HISS run on CoSrS₂O₈ in C2/m, fixed BaCoS₂O₈ cell finished: lowest optical phonon at the zone centre (negative if imaginary) = -29.43 cm⁻¹
SG4 run on NiAs-type SnPt in P6₃/mmc, under biaxial strain of +1.5% in the (0001) plane, other dimensions fixed finished: lowest optical phonon at the zone centre (negative if imaginary) = 70.07 cm⁻¹
rev-vdW-DF2 run on BN in P-6m2, at 3 GPa finished: lowest optical phonon at the zone centre (negative if imaginary) = 68.50 cm⁻¹
DFT (PBEsol) run on Ba4BiTe2I in I4/mmm finished: lowest optical phonon at the zone centre (negative if imaginary) = 36.95 cm⁻¹
r2SCAN meta-GGA run on CZTS in I4̄ finished: lowest optical phonon at the zone centre (negative if imaginary) = 77.14 cm⁻¹, mean lattice thermal conductivity at 300 K = 9.545 W/(m K), lattice thermal conductivity across the c axis at 300 K = 9.434 W/(m K), lattice thermal conductivity along the c axis at 300 K = 9.767 W/(m K), mean lattice thermal conductivity at 300 K with a single isotope of each element = 9.652 W/(m K) [lab value: thermal conductivity 5.1 W/(m K) (single crystal, 295 K, 3-omega method), thermal conductivity 4.72 W/(m K) (300 K)]
PET-OMAD-S (machine-learned potential) run on rock-salt indium nitride in Fm3̄m, biaxial ε_∥ = -2.4%, (110) plane finished: lowest optical phonon at the zone centre (negative if imaginary) = 289.6 cm⁻¹
r2SCAN meta-GGA run on IrAsTe in Pmn2₁ finished: lowest optical phonon at the zone centre (negative if imaginary) = 99.30 cm⁻¹
DFT (PBEsol) run on BiBaSbO₆ in P312, fixed BaBiAsO₆ cell finished: lowest optical phonon at the zone centre (negative if imaginary) = 100.3 cm⁻¹, mean electronic relative permittivity = 3.896, long-wavelength refractive index (mean over directions) = 1.974, birefringence (extraordinary less ordinary index) = -0.191
r2SCAN meta-GGA run on CaAuP (calcium gold phosphide) in P6₃/mmc finished: lowest optical phonon at the zone centre (negative if imaginary) = 57.22 cm⁻¹
HSE06 hybrid DFT run on BAl₃N₂As₂ in P3m1 finished: lowest optical phonon at the zone centre (negative if imaginary) = -329.3 cm⁻¹
DFT (PBEsol) run on delafossite silver indium oxide, -3% uniaxial deformation along [112̄0] finished: lowest optical phonon at the zone centre (negative if imaginary) = 81.76 cm⁻¹
PET-MAD-S 1.6 (machine-learned potential) run on WVC in P-3m1 finished: lowest optical phonon at the zone centre (negative if imaginary) = 61.28 cm⁻¹
PET-OMAD-S (machine-learned potential) run on Rb₂YScSe₄ (rubidium yttrium scandium selenide) in P2/m finished: lowest optical phonon at the zone centre (negative if imaginary) = 57.95 cm⁻¹
DFT (PBEsol) run on ordered ZnS₀.₅Se₀.₅ in I4̄2d, biaxial ε_∥ = +1%, (110) plane finished: lowest optical phonon at the zone centre (negative if imaginary) = 76.63 cm⁻¹
r2SCAN meta-GGA run on Ba₄Hf₃O₁₀ (barium hafnium oxide) in I4/mmm, under 8 GPa finished: lowest optical phonon at the zone centre (negative if imaginary) = 52.16 cm⁻¹, mean electronic relative permittivity = 4.253, long-wavelength refractive index (mean over directions) = 2.062, birefringence (extraordinary less ordinary index) = 0.014
SevenNet-l3i5 (machine-learned potential) run on intermetallic Au₄Co₃ in I4/mmm finished: lowest optical phonon at the zone centre (negative if imaginary) = 25.65 cm⁻¹